DFT results

crystal & symmetry & experiment & theory & remark & result \\
\hline
Ba$_3$MnTi$_2$O$_9$ & #164 & - & r2SCAN+U & - & gap slope with pressure 41.1 meV/GPa; calculated gap slope with log volume -7.26 eV; calculated least direct gap slope with log volume -7.21 eV; log moment slope with log volume 0.72; hydrostatic bulk modulus 177 GPa \\
In$_3$O$_4$F & #9 & - & r2SCAN & - & gap slope with pressure 38.9 meV/GPa; calculated gap slope with log volume -5.41 eV; calculated least direct gap slope with log volume -5.41 eV; hydrostatic bulk modulus 139 GPa \\
Sr3Ni2O5 & Immm & - & r2SCAN+U & - & gap slope with pressure 0.9 meV/GPa; calculated gap slope with log volume -0.10 eV; calculated least direct gap slope with log volume -0.51 eV; hydrostatic bulk modulus 120 GPa \\
Ni$_3$OF$_5$ & #1 & - & r2SCAN+U & - & gap slope with pressure -31.0 meV/GPa; calculated gap slope with log volume 3.74 eV; calculated least direct gap slope with log volume 3.74 eV; log moment slope with log volume 0.04; hydrostatic bulk modulus 121 GPa \\
Cs$_2$GeP$_4$O$_{13}$ & #2 & - & r2SCAN & - & gap slope with pressure 120 meV/GPa; calculated gap slope with log volume -3.50 eV; calculated least direct gap slope with log volume -3.43 eV; hydrostatic bulk modulus 29.2 GPa \\
SbAsS$_3$ & #62 & - & r2SCAN+rVV10 & - & gap slope with pressure -159 meV/GPa; calculated gap slope with log volume 3.55 eV; calculated least direct gap slope with log volume 2.70 eV; hydrostatic bulk modulus 22.4 GPa \\
BaSr$_4$Te$_5$ & #139 & - & r2SCAN+rVV10 & - & gap slope with pressure -69.2 meV/GPa; calculated gap slope with log volume 2.46 eV; calculated least direct gap slope with log volume 2.44 eV; hydrostatic bulk modulus 35.5 GPa \\
Pa(PO$_4$)F$_2$ & #59 & - & r2SCAN+rVV10 & - & gap slope with pressure 26.9 meV/GPa; calculated gap slope with log volume -0.70 eV; calculated least direct gap slope with log volume -0.83 eV; hydrostatic bulk modulus 26.1 GPa \\
copper(II) tantalate & #71 & - & r2SCAN & - & gap slope with pressure 0.5 meV/GPa; calculated gap slope with log volume -0.09 eV; calculated least direct gap slope with log volume 0.12 eV; log moment slope with log volume 0.17; hydrostatic bulk modulus 204 GPa \\
C$_{10}$H$_{22}$Cl$_4$Cu$_2$N$_2$ & #14 & - & r2SCAN+rVV10 & - & gap slope with pressure 204 meV/GPa; calculated gap slope with log volume -3.44 eV; calculated least direct gap slope with log volume -3.52 eV; hydrostatic bulk modulus 16.8 GPa \\
LiLaTh$_2$N$_4$ & #63 & - & r2SCAN & - & gap slope with pressure -54.4 meV/GPa; calculated gap slope with log volume 6.75 eV; calculated least direct gap slope with log volume 7.52 eV; hydrostatic bulk modulus 124 GPa \\
BaMgSnTe$_3$ & #11 & - & r2SCAN+rVV10 & - & gap slope with pressure -167 meV/GPa; calculated gap slope with log volume 2.97 eV; calculated least direct gap slope with log volume 2.46 eV; hydrostatic bulk modulus 17.7 GPa \\
CH2HgN5 & P21/c & - & r2SCAN+rVV10 & - & gap slope with pressure 96.0 meV/GPa; calculated gap slope with log volume -2.26 eV; hydrostatic bulk modulus 23.5 GPa \\
AgAuO$_2$ & #14 & - & r2SCAN & - & gap slope with pressure -2.7 meV/GPa; calculated gap slope with log volume 0.20 eV; calculated least direct gap slope with log volume -0.48 eV; hydrostatic bulk modulus 73.1 GPa \\
ZrMoO$_4$ & #141 & - & r2SCAN+U & - & gap slope with pressure 0.8 meV/GPa; calculated gap slope with log volume -0.21 eV; calculated least direct gap slope with log volume -1.13 eV; log moment slope with log volume 0.32; hydrostatic bulk modulus 270 GPa \\
C$_4$H$_8$CdF$_4$MoN$_2$O$_4$ & #154 & - & r2SCAN+rVV10 & - & gap slope with pressure -115 meV/GPa; calculated gap slope with log volume 2.59 eV; calculated least direct gap slope with log volume 2.56 eV; hydrostatic bulk modulus 22.4 GPa \\
Mg$_6$PdO$_8$ & #225 & - & r2SCAN & - & gap slope with pressure 3.8 meV/GPa; calculated gap slope with log volume -0.56 eV; calculated least direct gap slope with log volume -0.56 eV; hydrostatic bulk modulus 147 GPa \\
MgZn$_2$Ti$_3$O$_8$ & #12 & - & r2SCAN+U & - & gap slope with pressure -11.2 meV/GPa; calculated gap slope with log volume 1.92 eV; log moment slope with log volume 0.68; hydrostatic bulk modulus 172 GPa \\
CoCrF6 & P-1 & - & r2SCAN+U & - & gap slope with pressure 3.4 meV/GPa; calculated gap slope with log volume -0.13 eV; calculated least direct gap slope with log volume 0.22 eV; log moment slope with log volume 0.00; hydrostatic bulk modulus 39.3 GPa \\
Cu$_2$ZrTeSeS & #12 & - & r2SCAN & - & gap slope with pressure -75.9 meV/GPa; calculated gap slope with log volume 2.80 eV; calculated least direct gap slope with log volume 1.53 eV; hydrostatic bulk modulus 36.9 GPa \\
CaSn(AsO4)2 & C2/m & - & r2SCAN & - & gap slope with pressure 51.9 meV/GPa; calculated gap slope with log volume -2.81 eV; calculated least direct gap slope with log volume -3.03 eV; hydrostatic bulk modulus 54.2 GPa \\
lanthanum(III) tungstate & #15 & bulk modulus = 63.4 GPa (powder, diamond-anvil-cell XRD to 6 GPa) & r2SCAN & - & gap slope with pressure 19.0 meV/GPa; calculated gap slope with log volume -1.19 eV; calculated least direct gap slope with log volume -1.13 eV; hydrostatic bulk modulus 62.4 GPa \\
AlNbCl$_8$ & #63 & - & r2SCAN+rVV10 & - & gap slope with pressure -40.0 meV/GPa; calculated gap slope with log volume 0.43 eV; calculated least direct gap slope with log volume 0.75 eV; hydrostatic bulk modulus 10.8 GPa \\
C$_2$H$_{12}$BI$_3$N$_2$ & #11 & - & r2SCAN+rVV10 & - & gap slope with pressure -138 meV/GPa; calculated gap slope with log volume 1.46 eV; calculated least direct gap slope with log volume 1.46 eV; hydrostatic bulk modulus 10.5 GPa \\
Sr2MnHfO6 & I4/m & - & r2SCAN+U & - & gap slope with pressure 42.6 meV/GPa; calculated gap slope with log volume -7.68 eV; calculated least direct gap slope with log volume -7.68 eV; log moment slope with log volume 0.45; hydrostatic bulk modulus 180 GPa \\
BeCN$_2$ & #122 & - & r2SCAN & - & gap slope with pressure -24.6 meV/GPa; calculated gap slope with log volume 2.19 eV; calculated least direct gap slope with log volume 1.60 eV; hydrostatic bulk modulus 89.1 GPa \\
La3CuO6 & Cmc21 & - & r2SCAN & - & gap slope with pressure -5.6 meV/GPa; calculated gap slope with log volume 0.64 eV; calculated least direct gap slope with log volume 0.48 eV; log moment slope with log volume 0.10; hydrostatic bulk modulus 115 GPa \\
C$_{18}$H$_{16}$BrN & #2 & - & r2SCAN+rVV10 & - & gap slope with pressure -110 meV/GPa; calculated gap slope with log volume 1.22 eV; calculated least direct gap slope with log volume 0.96 eV; hydrostatic bulk modulus 11.1 GPa \\
KNdTe$_4$ & #125 & - & r2SCAN+rVV10 & 4f levels left out & gap slope with pressure -20.4 meV/GPa; calculated gap slope with log volume 0.56 eV; calculated least direct gap slope with log volume 1.46 eV; hydrostatic bulk modulus 27.3 GPa \\
CdSb$_2$O$_6$ & #162 & - & r2SCAN & - & gap slope with pressure 40.2 meV/GPa; calculated gap slope with log volume -4.64 eV; calculated least direct gap slope with log volume -4.11 eV; hydrostatic bulk modulus 115 GPa \\
Ca$_4$Al$_2$Si$_2$O$_{11}$ & #5 & - & r2SCAN & - & gap slope with pressure 31.8 meV/GPa; calculated gap slope with log volume -4.88 eV; calculated least direct gap slope with log volume -4.81 eV; hydrostatic bulk modulus 153 GPa \\
Al$_2$Si$_2$O$_5$(OH)$_4$ & #9 & Al2Si2O5(OH)4 (kaolinite, P1): bulk modulus = 47.9 GPa & r2SCAN+rVV10 & - & gap slope with pressure 68.3 meV/GPa; calculated gap slope with log volume -3.23 eV; calculated least direct gap slope with log volume -2.52 eV; hydrostatic bulk modulus 47.3 GPa \\